Calculated properties

ZrGeO4 (I41/a, #88) was studied in r²SCAN, where its shear modulus equals 98 GPa and its Young's modulus equals 257 GPa.
Within r²SCAN, K3Ho(PO4)2 (P21/m, #11) is found to have a shear modulus of 36.0 GPa, a Young's modulus of 90.5 GPa, a Poisson ratio of 0.26, a density of 4.07 g/cm³, a hydrostatic bulk modulus of 60.0 GPa and a universal anisotropy index of 0.43.
Within r²SCAN, NdRu2Si2 (I4/mmm, #139) is found to have a shear modulus of 87.2 GPa, a Young's modulus of 217 GPa, a Poisson ratio of 0.25, a density of 7.73 g/cm³, a hydrostatic bulk modulus of 138 GPa and a universal anisotropy index of 0.27.
BiMgCdInO6 (R3, #146) was studied in r²SCAN, where its shear modulus equals 64 GPa and its Young's modulus equals 168 GPa.
Within r²SCAN, Sc5PtAu4 (P4/mmm, #123) is found to have a shear modulus of 42.3 GPa, a Young's modulus of 114 GPa, a Poisson ratio of 0.35, a density of 10.5 g/cm³, a hydrostatic bulk modulus of 123 GPa and a universal anisotropy index of 0.40.
Ti8Al2C3N3 (P-3m1, #164) was studied in r²SCAN, where its shear modulus equals 152 GPa, its Young's modulus equals 362 GPa, its Poisson ratio equals 0.19, its density equals 4.59 g/cm³, its hydrostatic bulk modulus equals 195 GPa and its universal anisotropy index equals 0.03.
Mg2ZnGa (Amm2) was studied in r²SCAN, where its shear modulus equals 32.1 GPa, its Young's modulus equals 80.7 GPa, its Poisson ratio equals 0.26, its density equals 4.14 g/cm³, its hydrostatic bulk modulus equals 52.0 GPa and its universal anisotropy index equals 1.4.
Rb2SbBr6 (Fm-3m, #225) was studied in r2SCAN+rVV10, where its shear modulus equals 8.7 GPa, its Young's modulus equals 22.6 GPa, its Poisson ratio equals 0.29, its density equals 4.30 g/cm³, its hydrostatic bulk modulus equals 18.2 GPa and its universal anisotropy index equals 0.54.
V-phase Ti4Ni4Si7 was studied in r²SCAN, where its shear modulus equals 112 GPa and its Young's modulus equals 279 GPa.
Ta2Ru5B2P (P4/mbm) was studied in r²SCAN, where its shear modulus equals 157 GPa, its Young's modulus equals 403 GPa, its Poisson ratio equals 0.28, its density equals 12.3 g/cm³, its hydrostatic bulk modulus equals 307 GPa and its universal anisotropy index equals 0.12.
Pt6ZnGa (P4/mmm) was studied in r²SCAN, where its shear modulus equals 80.4 GPa, its Young's modulus equals 217 GPa, its Poisson ratio equals 0.35, its density equals 18.2 g/cm³, its hydrostatic bulk modulus equals 238 GPa and its universal anisotropy index equals 0.43.
Pd3Pt7 (C2/m, #12) was studied in r²SCAN, where its shear modulus equals 60.1 GPa, its Young's modulus equals 166 GPa, its Poisson ratio equals 0.38, its density equals 18.5 g/cm³ and its hydrostatic bulk modulus equals 240 GPa.
cubic ZrC was studied in r²SCAN, where its shear modulus equals 172 GPa, its Young's modulus equals 413 GPa, its Poisson ratio equals 0.20, its density equals 6.56 g/cm³, its hydrostatic bulk modulus equals 231 GPa and its universal anisotropy index equals 0.01. When it is measured, the shear modulus is 170 GPa (cubic, 293 K, polycrystal average from single-crystal data), the Young's modulus is 407 GPa (cubic, polycrystal, 293 K), the Poisson's ratio is 0.196, the density is 6.46 g/cm³ (fcc) and the bulk modulus is 206 GPa (298 K).
Within r²SCAN, Ho3Ni6Al2 (Im-3m, #229) is found to have a shear modulus of 58.6 GPa, a Young's modulus of 150 GPa, a Poisson ratio of 0.28, a density of 8.71 g/cm³, a hydrostatic bulk modulus of 113 GPa and a universal anisotropy index of 0.37.
FeTe2 (Pa-3, #205) was studied in r²SCAN, where its shear modulus equals 36.8 GPa, its Young's modulus equals 82.4 GPa, its Poisson ratio equals 0.12, its density equals 6.97 g/cm³, its hydrostatic bulk modulus equals 36.0 GPa and its universal anisotropy index equals 0.01. As measured, FeTe2 (Pnnm) has a density of 8.094 g/cm³ (300 K).
CuFeAlO4 (P4122, #91) was studied in r2SCAN+U, where its shear modulus equals 74.7 GPa, its Young's modulus equals 197 GPa, its Poisson ratio equals 0.32, its density equals 5.02 g/cm³, its hydrostatic bulk modulus equals 177 GPa and its universal anisotropy index equals 0.66.
CaCd3O4 (Pm-3m, #221) was studied in r2SCAN+rVV10, where its shear modulus equals 64 GPa and its Young's modulus equals 167 GPa.
WGe2 (I4/mmm, #139) was studied in r²SCAN, where its shear modulus equals 156 GPa, its Young's modulus equals 368 GPa, its Poisson ratio equals 0.18, its density equals 12.1 g/cm³, its hydrostatic bulk modulus equals 191 GPa and its universal anisotropy index equals 0.10. Experimentally, it has a density of 12.1 g/cm³ (MoSi2 type, X-ray density, Ge-rich limit of homogeneity range, X-ray powder diffraction).
Tm3Rh3Ga8 (Immm, #71) was studied in r²SCAN, where its shear modulus equals 52.7 GPa, its Young's modulus equals 136 GPa, its Poisson ratio equals 0.29, its density equals 9.35 g/cm³, its hydrostatic bulk modulus equals 108 GPa and its universal anisotropy index equals 0.22.
Within r²SCAN, Ba8PdAg2Au (P2/m, #10) is found to have a shear modulus of 6.7 GPa, a Young's modulus of 17.4 GPa, a Poisson ratio of 0.31, a density of 4.53 g/cm³, a hydrostatic bulk modulus of 14.9 GPa and a universal anisotropy index of 0.37.
Nb3V2W3 (Immm, #71) was studied in r²SCAN, where its shear modulus equals 81.1 GPa, its Young's modulus equals 217 GPa, its Poisson ratio equals 0.34, its density equals 12.1 g/cm³, its hydrostatic bulk modulus equals 225 GPa and its universal anisotropy index equals 0.24.
KCu4Se3 (P4/mmm) was studied in r²SCAN, where its shear modulus equals 16.3 GPa, its Young's modulus equals 43.7 GPa, its Poisson ratio equals 0.34, its density equals 5.67 g/cm³, its hydrostatic bulk modulus equals 45.6 GPa and its universal anisotropy index equals 0.75. In experiments on KCu4Se3 (P4/mmm), the shear modulus is 13 GPa (polycrystal, from ultrasonic sound velocities).
ZnMo2O7 (P21, #4) was studied in r²SCAN, where its shear modulus equals 14.7 GPa, its Young's modulus equals 33.3 GPa, its Poisson ratio equals 0.13, its density equals 3.39 g/cm³, its hydrostatic bulk modulus equals 13.0 GPa and its universal anisotropy index equals 2.1.
Within r²SCAN, Ir3Sn7 (Im-3m) is found to have a shear modulus of 74.1 GPa, a Young's modulus of 186 GPa, a Poisson ratio of 0.26, a density of 11.2 g/cm³, a hydrostatic bulk modulus of 129 GPa and a universal anisotropy index of 0.01.
Within r2SCAN+rVV10, MgAlCrS4 (Imma, #74) is found to have a shear modulus of 38 GPa and a Young's modulus of 100 GPa.
Within r²SCAN, Sc2VRh5B2 (P4/mbm, #127) is found to have a shear modulus of 98 GPa and a Young's modulus of 254 GPa.
Within r2SCAN+rVV10, CsSn6Te8 (P-3, #147) is found to have a shear modulus of 16 GPa and a Young's modulus of 41 GPa.
LiMgAs (F-43m) was studied in r²SCAN, where its shear modulus equals 40.9 GPa, its Young's modulus equals 96.7 GPa, its Poisson ratio equals 0.18, its density equals 3.01 g/cm³, its hydrostatic bulk modulus equals 50.6 GPa and its universal anisotropy index equals 0.00.
Within PBEsol, La4ZrN5 (I4) is found to have a shear modulus of 69 GPa and a Young's modulus of 177 GPa.
Within r²SCAN, SbP3O9 (Cc, #9) is found to have a shear modulus of 21 GPa and a Young's modulus of 55 GPa.
Cd2Si2BiP3 (C2, #5) was studied in r2SCAN+rVV10, where its shear modulus equals 32 GPa and its Young's modulus equals 84 GPa.
Sr3ZnNb2O9 (P-3m1, #164) was studied in r²SCAN, where its shear modulus equals 66.5 GPa, its Young's modulus equals 175 GPa, its Poisson ratio equals 0.31, its density equals 5.63 g/cm³, its hydrostatic bulk modulus equals 157 GPa and its universal anisotropy index equals 0.43. As measured, it has a density of 5.667 g/cm³ (1:2 ordered hexagonal perovskite, theoretical density from lattice parameters).